Calculated properties

We ran r2SCAN on CFKMgO3 (P-6, No. 174) and found that its ε_∞ is 2.23, its frequency of the softest optical mode at the Brillouin-zone center is 143 cm-1, its top of the phonon spectrum at Γ with the LO–TO correction applied is 1567 cm-1 and its average polar-mode frequency ⟨ω⟩ is 192 cm-1. We ran PBEsol on the neutral V_C defect in CMoTi (P3m1, No. 156) (27-atom cell, μ_i = μ_i(pure element)) and found that its E_form is 2.33 eV. We ran r2SCAN on CoInO5Sr2 (Ima2, No. 46) and found that its current spin polarization along the optimal direction is 0.0 %, its largest altermagnetic band splitting is 0.00 eV, its average AM spin splitting is 0.000 eV and its stabilization energy of the best altermagnetic state over the best non-altermagnetic state is -1.6 meV per magnetic atom. We ran PBEsol on Cr3Si-type Nb3Sb (at 6 GPa) and found that its unit cell dimension a is 5.184 angstrom, its ρ is 9.544 g/cm3, its mean NN distance is 2.669 angstrom, its minimum first-shell distance around Nb is 2.592 angstrom, its maximum first-shell Nb–neighbour separation r_max is 3.175 angstrom and its (V − V_0)/V_0 is -2.962 %. Experimentally, Nb3Sb (A15, Pm-3n) at ambient pressure has a = 5.26 Å. Experimentally, Nb3Sb (β-W, Pm-3n) at ambient pressure has a density of 9.126 g/cm³. We ran HSE06 on AuKSe2 (P2/m, No. 10) and found that its calculated min. direct gap is 1.41 eV. When CuTiZr (I4mm, No. 107) is calculated with r2SCAN, the D(E) averaged from about 0.2 eV below to about 0.2 eV above E_F is 0.543 states/eV per atom and the average Fermi velocity is 3.532 10⁵ m/s. When MoNTi (I41md, No. 109) is calculated with LDA, the D(E) averaged from about 0.2 eV below to about 0.2 eV above E_F is 0.765 states/eV per atom. We ran r2SCAN on EuF4Mg (Cmc21, No. 36) and found that its average volume per atom is 13.3 Å³/atom. We ran PET-OMat-S (machine-learned potential) on RuNi (P4/mmm) and found that its frequency of the lowest Γ-point optical mode (negative values denote imaginary frequencies) is 180.9 cm-1. We ran r2SCAN on ordered MnRh2Se1.5S2.5 (Cm, No. 8) and found that its magnetization M is 0.00 μ_B/atom. When Rb2UO4 (I4/mmm) is calculated with r2SCAN+rVV10, the shear modulus G is 27 GPa and the Young's modulus is 70 GPa. When tiemannite (mercury(II) selenide) is calculated with PBE+D3(BJ), the shear modulus (VRH average) is 12.47 GPa, the Hill-averaged Young's modulus is 34.45 GPa, the elastic stiffness coefficient c11 is 56.74 GPa, the elastic stiffness coefficient c12 is 44.29 GPa, the elastic stiffness coefficient c44 is 19.80 GPa and the ν_H is 0.382. Experimentally, HgSe (F-43m) has a shear modulus of 14.8 GPa (isotropic average of measured elastic constants), a C11 of 61 GPa (cubic), a C12 of 43.1 GPa (single crystal, 298 K), a C44 of 22.7 GPa (ultrasonic wave velocities) and a Poisson's ratio of 0.361 (isotropic average of measured elastic constants). We ran PBEsol on GaAlP2 (P3m1) (-1% biaxial strain in the (0001) plane) and found that its polycrystalline shear wave velocity is 3.821 km s⁻¹ and its Debye temperature derived from elastic moduli is 466.8 K. We ran r2SCAN on Mn3NiSe4 (Pmn21, No. 31) and found that its maximum local magnetic moment is 4.24 Bohr magnetons, its magnetic polarization J is 0.18 T and its energy of the lowest non-ferromagnetic order relative to the ferromagnetic state is -18.8 meV per magnetic atom. We ran PBE on barium diazenide (Pa-3, No. 205) and found that its maximum local magnetic moment is 0.27 Bohr magnetons, its magnetic polarization J is 0.00 T and its energy of the lowest non-ferromagnetic order relative to the ferromagnetic state is -48 meV per magnetic atom. When IrMnP (P4/nmm, No. 129) is calculated with r2SCAN+rVV10, the average volume per atom is 14.3 Å³/atom. We ran PET-MAD-S 1.6 (machine-learned potential) on AuCuGe2 (P-3m1, No. 164) and found that its bulk modulus B is 103 GPa. We ran HSE06+D3(BJ) on ordered Cd0.5Zn0.5S0.5Se0.5 (P3m1, No. 156) and found that its calculated E_gap is 1.72 eV. Experiment gives Cd0.5Zn0.5S0.5Se0.5 (wurtzite, P63mc) a band gap of 2.45 eV (film, 300 K, optical transmission). We ran rVV10 on B3 aluminium arsenide and found that its reciprocal of the direction-averaged inverse hole effective mass is 0.208 m₀. When FeMg2O6Tc (R3, No. 146) is calculated with r2SCAN+U, the ΔH_f is -2.22 eV atom⁻¹. When ClO3RbU (P21/m, No. 11) is calculated with r2SCAN, the wave-like tunneling fraction of the lattice thermal conductivity at 300 K calculated with r2SCAN is 16 %, the κ_L anisotropy (max/min) at 300 K from the r²SCAN phonon BTE is 5.85, the smallest principal value of the lattice thermal conductivity tensor at 300 K from the Boltzmann transport equation with r²SCAN is 0.37 W/(m·K), the mode-averaged phonon linewidth normalized by frequency at 300 K with the r2SCAN meta-GGA is 5.4 %, the r2SCAN-BTE phonon thermal conductivity at 300 K, maximised over all directions is 2.15 W/(m·K) and the phonon mean-free-path at a normalised accumulated thermal conductivity of 0.5 at 300 K (Peierls–Boltzmann equation, r²SCAN) is 2.9 nm. We ran optB88-vdW on the C_Ge defect in ordered Si0.5Ge0.5 (R-3m, No. 166) (site fraction 1/14) (remark: doubtful: it includes the strain energy of another functional's geometry) and found that its substitution energy E_sub is 1.37 eV. We ran PBE on the neutral V_O defect (site 1 of 2) in ordered ScIn0.5Al0.5O3 (R3, No. 146) (supercell size: 40 atoms) and found that its mean outward NN displacement Δr around the defect is -0.022 angstrom and its maximum change in position of a host atom is 0.506 angstrom. We ran PBE on defect chalcopyrite zinc gallium telluride (I-4, No. 82) and found that its ΔH_f is -0.38 eV atom⁻¹. We ran HSE06 on CdNa2Sb2Yb (Pmc21, No. 26) and found that its calculated min. direct gap is 0.85 eV. We ran PBEsol on ThCr2Si2-type Co2ScSi2 and found that its elastic stiffness coefficient c33 is 302.6 GPa, its elastic stiffness coefficient c44 is 101.1 GPa, its ν_H is 0.262, its aggregate compressional wave velocity V_P is 7.410 km s⁻¹, its polycrystalline shear wave velocity is 4.210 km s⁻¹ and its Debye temperature derived from elastic moduli is 588.8 K. We ran r2SCAN+D3 on MgF2·3H2O (C2/m, No. 12) and found that its ΔH_f is -1.73 eV atom⁻¹. When Ca2O4RbSc (Cmmm, No. 65) is calculated with r2SCAN+rVV10, the calculated E_gap is 3.47 eV. We ran r2SCAN+D4 on Te2O5 (P-1) and found that its average volume per atom is 13.4 Å³/atom. In experiments on Te2O5 (P21), the volume is 13.85 Å³/atom (diffraction). When BLiO4Si (Pc, No. 7) is calculated with r2SCAN, the average volume per atom is 9.4 Å³/atom. As measured, BLiO4Si (I-4) has a volume of 9.29 Å³/atom (diffraction). When Ac3As4Cu3 (C2/m, No. 12) is calculated with r2SCAN+rVV10, the calculated E_gap is 0.00 eV. When AsNi6Si2 (P-62m, No. 189) is calculated with PBE, the bulk modulus B is 182 GPa.